First-principles data

In experiments on K3AgO2 (P212121), the volume is 21.24 Å³/atom (diffraction). At the HSE06 hybrid DFT level, K$_{3}$AgO$_{2}$ [Ibam, orthorhombic] shows a V/N of 20.8 Å³ per atom.

At the r2SCAN meta-GGA level, Ru$_{3}$Si [P4/mmm, tetragonal] shows a V/N of 13.0 Å³ per atom.

At the r2SCAN meta-GGA level, La2Pt3CuSb4 [P-4m2] shows a V/N of 22.8 Å³ per atom.

When C8H10N2O2 (P21) is measured, the volume is 9.21 Å³/atom (100 K, diffraction). According to r2SCAN+rVV10, C$_{8}$H$_{10}$N$_{2}$O$_{2}$ [P2$_{1}$, monoclinic] has a V/N of 8.8 Å³ per atom.

According to rVV10, SbSe$_{2}$ [C2/m, monoclinic] (+2% (001) biaxial strain) has a V/N of 29.2 Å³ per atom.

At the GGA-PBEsol level, OsGaO$_{4}$ [P2$_{1}$/c, monoclinic] shows a V/N of 10.4 Å³ per atom.

At the SOGGA level, RuNi$_{2}$Al$_{2}$Ge [I4/mmm, tetragonal] shows a V/N of 12.2 Å³ per atom.

At the GGA-PBEsol level, Ti$_{3}$Co$_{5}$Al$_{2}$ [P4/mmm, tetragonal] (+1.2% (001) biaxial strain) shows a V/N of 12.3 Å³ per atom.

At the r2SCAN meta-GGA level, Ca2MnCu3Ge4 [P-4m2] shows a V/N of 17.6 Å³ per atom.

At the r2SCAN meta-GGA level, V$_{2}$Ir$_{5}$Pd [Amm2, orthorhombic] shows a V/N of 13.8 Å³ per atom.

At the r2SCAN+U level, Li$_{3}$Mn$_{4}$O$_{8}$ [C2/m, monoclinic] shows a V/N of 9.6 Å³ per atom.

According to r2SCAN meta-GGA, In$_{5}$GaP$_{6}$ [P3m1, trigonal] has a V/N of 24.8 Å³ per atom.

At the HSE06 hybrid DFT level, BaSrB12O8N8 [C2] shows a V/N of 11.3 Å³ per atom.

At the r2SCAN meta-GGA level, ZrTa$_{14}$Nb [Cmmm, orthorhombic] shows a V/N of 18.3 Å³ per atom.

At the HSE06 hybrid DFT level, InAlAs$_{2}$ [P3m1, trigonal] (-2% (11-20) biaxial strain) shows a V/N of 24.9 Å³ per atom.

According to vdW-DF2, CaMg$_{2}$CdO$_{4}$ [Cmmm, orthorhombic] (-3% (001) biaxial strain) has a V/N of 12.2 Å³ per atom.

According to r2SCAN meta-GGA, Ca3Cu2Sn4 [C2/m] has a V/N of 24.4 Å³ per atom.

Measurements on ZnSe (P63mc) find a volume of 22.39 Å³/atom (diffraction). According to GGA-PBEsol, wurtzite ZnSe [P63mc] has a V/N of 22.4 Å³ per atom.

At the r2SCAN meta-GGA level, MnNiIr$_{2}$ [P4/mmm, tetragonal] shows a V/N of 12.9 Å³ per atom.

According to r2SCAN+rVV10, Tl2MgCdBr6 [R-3] has a V/N of 29.8 Å³ per atom.

According to r2SCAN meta-GGA, Rb$_{4}$ZnSi$_{2}$O$_{7}$ [P-1, triclinic] has a V/N of 18.6 Å³ per atom.

According to r2SCAN+rVV10, AgCr$_{2}$BiF$_{8}$ [I422, tetragonal] has a V/N of 13.7 Å³ per atom.

According to r2SCAN meta-GGA, BaAu$_{3}$In$_{3}$ [Pmmn, orthorhombic] has a V/N of 24.3 Å³ per atom.

At the r2SCAN meta-GGA level, Mg$_{6}$InGa$_{3}$ [P2$_{1}$/m, monoclinic] shows a V/N of 20.0 Å³ per atom.